When CaMgS3Sr (space group C2/c, no. 15) is calculated with r2SCAN+SOC (remark: doubtful), the average electron effective mass is 0.44 m_0.
When NbPd9Sc2 (space group P4/mmm, no. 123) is calculated with DFT-r2SCAN, the elastic shear modulus is 84.4 GPa, the elastic modulus (E) is 218 GPa, the Poisson's ratio σ is 0.29, the ρ is 10.2 g/cm^3, the bulk modulus B is 176 GPa and the universal anisotropy factor AU is 0.32.
When As4MnPd3Sr2 (space group P-4m2, no. 115) is calculated with DFT-r2SCAN, the elastic shear modulus is 32.5 GPa, the elastic modulus (E) is 86.5 GPa, the Poisson's ratio σ is 0.33, the ρ is 6.99 g/cm^3, the bulk modulus B is 86.2 GPa and the universal anisotropy factor AU is 0.22.
We ran r2SCAN+rVV10 on Hf0.76Ti0.24Ox glass (remark: a learned potential made the glass) and found that its mass density is 8.23 g/cm^3.
We ran r2SCAN+rVV10 on ErLi3Te6Y2 (space group C2/m, no. 12) and found that its density of states effective mass for electrons is 1.1 m_0, its conduction-band effective DOS at 300 K is 2.9e+19 cm^-3, its energy difference between the first and second conduction bands is 0.38 eV, its hole effective mass mp* is 0.59 m_0, its effective hole mass for density of states calculations is 1.7 m_0 and its effective DOS Nv (T = 300 K) is 5.5e+19 cm^-3.
When BiNa3 (space group Fm-3m, no. 225) is calculated with HSE06 with spin–orbit coupling, the intrinsic S at T = 300 K (DOS scattering model) is -70 uV/K, the intrinsic S at T = 600 K (DOS scattering model) is -59 uV/K and the intrinsic S at T = 900 K (DOS scattering model) is -45 uV/K.
We ran r2SCAN+rVV10 on Sb0.48Te0.35Ge0.17 glass (remark: a learned potential made the glass; this method failed its lab check; its conductivities tend to be low) and found that its diffuson thermal conductivity (Allen-Feldman) at 300 K is 0.158 W/m-K and its thermal diffusivity at 300 K is 0.127 mm²/s.
We ran r2SCAN with spin–orbit coupling on BCo3YZn (space group P6/mmm, no. 191) and found that its magneto-crystalline anisotropy energy density K_MCA is -0.73 MJ/m³, its magneto-crystalline anisotropy energy E_MCA is -0.12 meV per magnetic atom and its spin magnetisation is 0.32 T.
We ran DFT-HSE06 on CuIn (space group P6/mmm, no. 191) and found that its E_form is -0.1 eV per atom.
When NaLiTe (Pnma) is measured, the volume is 25.07 Å³/atom (diffraction). We ran HSE06+D3 on NaLiTe (space group Pnma) and found that its V/N is 22 Å^3/atom.
We ran r2SCAN shifted to the HSE06 gap on Ba3IrO6Tl (space group R-3c, no. 167) and found that its photon energy hν at the 10 per micron onset of direct absorption is 1.59 eV and its ideal PCE at 0.5 μm absorber thickness (direct transitions only) is 27.5 %.
We ran r2SCAN+rVV10 with HSE06 band edges on the LiF(100) (Fm-3m)/ZnAl2Se4(001) (I-4) interface, fit 2 and found that its valence band offset ΔEv (positive if lower in ZnAl2Se4) is -5.36 eV and its conduction band offset ΔEc (positive if lower in ZnAl2Se4) is 3.26 eV.
When Fe2Pt3Cu (space group P4/mmm) is calculated with GAM, the magnetic moment per atom is 1.2 Bohr magnetons per atom.
We ran r2SCAN+D3(BJ)-ATM on Ag2ZnSiS4 (space group Pc) and found that its mean high-frequency relative permittivity is 5.806 and its long-wavelength index of refraction (isotropic average) is 2.410.
When InNi2Tb2 (space group Cmmm, no. 65) is calculated with DFT-r2SCAN, the lightness in the CIE L*a*b* color space is 78, the a* coordinate in CIELAB color space is 2, the CIELAB b* is 3 and the CIE 1976 a,b chroma is 4.
We ran DFT-r2SCAN on AgBa4O12Sb3 (space group Im-3m, no. 229) and found that its asymmetry parameter of the electric field gradient at Sb is 0.00, its abs(CQ) for Sb is 407 MHz and its highest zero-field quadrupole resonance frequency of the Sb nuclei is 122 MHz.
When MgMnSe2 (space group R3m) is calculated with r2SCAN+rVV10, the ΔE to next VB (same spin) is 0.17 eV.
When AgCu2I4 (space group I-4) is calculated with GFN1-xTB (tight binding), the density of states N(E) averaged over approximately EF ± 0.4 eV is 1.462 states/eV per atom.
We ran DFT-r2SCAN on AuOSY (space group P2221, no. 17) and found that its band gap pressure coefficient is -5.0 meV/GPa, its calculated ∂Eg/∂(ln V) is 0.34 eV, its calculated dE_g^dir/d ln V is 1.74 eV and its bulk modulus B is 68.0 GPa.
When CoFrP (space group C2/m, no. 12) is calculated with r2SCAN+rVV10, the E_form is -0.4 eV per atom.
We ran DFT-r2SCAN on TmCuSb2 (space group P4/nmm) and found that its real part of the relative permittivity at 633 nm is 5.5 and its dielectric loss factor ε″ at 633 nm wavelength is 17.
When holes in the valence band of orthorhombic BeN2Si (space group Pna21, no. 33) is calculated with r2SCAN with spin–orbit coupling, the maximum S²σ/τ at 300 K is 17 ×10¹⁰ W/(m K² s), the maximum S²σ/τ at 600 K is 45 ×10¹⁰ W/(m K² s) and the maximum S²σ/τ at 900 K is 68 ×10¹⁰ W/(m K² s).
We ran r2SCAN+U+rVV10 on NiO2 (space group R-3m) (at 300 K) and found that its phononic part of the thermal conductivity is 280 W/m-K, its isotopically pure lattice thermal conductivity is 340 W/m-K, its lattice thermal conductivity at a grain size of 100 nm is 95 W/m-K, its lattice contribution to the thermal diffusivity is 100 mm²/s, its CV/V is 2.76 MJ/(m³ K) and its Cv-weighted anharmonic phonon linewidth as % of frequency is 0.17.
When Pd6Sb4Sr (space group P-6m2, no. 187) is calculated with DFT-r2SCAN, the bare conduction-electron plasma energy Ep is 4.01 eV, the minimum Drude plasma frequency over polarization directions is 3.72 eV, the energy of the lowest plasmon mode is 14.44 eV, the Q_LSP (−ε′/ε″) at 633 nm is 0.53, the solar absorptivity of the opaque material is 40 % and the visible light transmission (VLT) through a 10 nm film is 41 %.